Calculated properties

Tl4Si2Te5Se (space group P-1)
functional: r²SCAN+rVV10
lattice thermal conductivity in its best direction at 300 K by the Boltzmann equation in r2SCAN: 0.29 W/(m K)

YbCu2 (space group Fd-3m)
functional: r2SCAN
volume: 16.5 Å³ per atom
experiment: YbCu2 (Imma): volume 18.22 Å³/atom (diffraction)

ScLiSe₂ (space group R3̄m)
functional: AM05
lowest optical phonon at the zone centre (negative if imaginary): 129.5 cm⁻¹

PtAsS₄ (space group C2/m), at 600 K
functional: r²SCAN+rVV10
remark: metallic, and in good metals electrons carry most of the heat; the lattice part leaves out scattering by electrons, so may be too high
lattice thermal conductivity within one 100 nm grain (a): 0.52 W/(m K)
lattice thermal conductivity within one 100 nm grain (b): 3.7 W/(m K)
lattice thermal conductivity within one 100 nm grain (c): 4.4 W/(m K)

MnAsO₂ (space group P1̄)
functional: r²SCAN+U
magnetic moment: 0.00 μB per atom

ReCoCa₂O₆ (space group P2₁/c)
functional: r²SCAN+U
electrons per atom (filled shells, Co 3d): 7.2
band centre from the valence band top (filled shells, Co 3d): -4.10 eV
electrons per atom (filled shells, Re 5d): 4.1
band centre from the valence band top (filled shells, Re 5d): -6.37 eV
electrons per atom (filled shells, O 2p): 5.1
band centre from the valence band top (filled shells, O 2p): -4.71 eV

tetragonal LaOF
functional: r2SCAN
electrons per atom (filled shells, F 2p): 5.5
band centre from the valence band top (filled shells, F 2p): -3.67 eV

CuIn0.75B0.25S2 (space group I-42d), random alloy
functional: r2SCAN
mean nearest neighbour distances (In–S): 2.48 Å
mean nearest neighbour distances (B–S): 1.99 Å

C5H8Cl3GaN2 (space group C2/c)
functional: r²SCAN+rVV10
energy above hull: 182 meV/atom
cohesive energy: 4.27 eV/atom
density: 1.91 g/cm³

Mg₂BaP₂ (space group I4/mmm)
functional: r²SCAN shifted to the HSE06 gap
refractive index at long wavelengths: 2.78
electronic permittivity: 7.73
refractive index at 589 nm: 3.28
birefringence at long wavelengths: 0.109
birefringence at 589 nm: 0.149
onset of direct absorption at 1 per μm: 2.12 eV

MgVF5 (space group C2/c)
functional: r²SCAN+U
remark: elastically unstable
density: 3.29 g/cm³

Rh₁₂PtCo₂ (space group I4/m)
functional: HSE12s
calculated band gap: 0.00 eV